DFT results

| Compound | Symmetry | Case | measured | Method | Result |
|---|---|---|---|---|---|
| AgInTe₂(001) [I4̄2d] covered by SrHBr(001) [P4/nmm] | - | - | - | r2SCAN+rVV10 with HSE06 band edges | valence-band offset (film minus the substrate) -1.14 eV; conduction-band offset (film minus the substrate) 2.83 eV |
| L10 CoPt | - | 120° spin-spiral state | CoPt (P4/mmm): ordered moment 1.7 μB (for Co, on a powder) | AM05 | mean density of states in a window of roughly ±0.4 eV centred on E_F 1.789 states/eV per atom; maximum atom-resolved spin moment 1.616 μ_B |
| Co₇Hf₂ | Fmmm, orthorhombic | - | - | DFT-r2SCAN | theoretical band gap including spin-orbit coupling 0.00 eV |
| P-43m Cu3TaSe4(100) on P4/nmm Ba2OTe(001) | - | - | - | r2SCAN+rVV10 | smallest cross-interface atomic separation 2.48 angstrom |
| CuScSnS3 | P21/m | - | - | DFT-r2SCAN | valence-band hole effective mass at an angle of 7° to c 0.46 mₑ; m_h* (7° from a*) 0.77 mₑ; hole effective mass along [010] 1.7 mₑ |
| La5Rh3 | P4/ncc | - | - | DFT-r2SCAN | spin polarization of the current (negative for minority spin) 0.00 %; ħω_p (minimum over directions) 1.50 eV; maximum plasma frequency over all directions 2.11 eV; electron mean free path–resistivity product λρ_0 38.1 10⁻¹⁶ Ω m²; ρλ along the best axis 28.5 10⁻¹⁶ Ω m²; ρ × λ (worst-case axis) 45.8 10⁻¹⁶ Ω m² |
| Sc4SeS2 | R-3m | - | - | DFT-r2SCAN | interband contribution to ε_2 at 0.5 eV 81; interband contribution to ε_2 at 0.75 eV 65; interband contribution to ε_2 at 1 eV 30; interband contribution to ε_2 at 1.25 eV 16; interband contribution to ε_2 at 1.5 eV 21; interband contribution to ε_2 at 2 eV 8.2 |
| Al₅Rh₂ | P6₃/mmc, hexagonal | - | - | DFT-r2SCAN | reflectivity (450 nm) 51 %; reflectivity (550 nm) 48 %; reflectivity (633 nm) 52 %; reflectivity (650 nm) 51 % |
| Ge₄Hf₄ScTa | P4/m, tetragonal | - | - | DFT-r2SCAN | DOS at E_F with SOC 0.64 per eV per atom |
| Ag₂Ga₂S₃Se | C2, monoclinic | - | - | DFT-r2SCAN | highest polar LO phonon frequency 381 cm⁻¹ |
| GaPdZr₆ | Pm3̄, cubic | - | - | DFT-r2SCAN | bulk modulus K 108 GPa |
| GeMnTi | P6̄2m, hexagonal | - | - | DFT-r2SCAN | total magnetic moment per atom 0.86 μB/atom |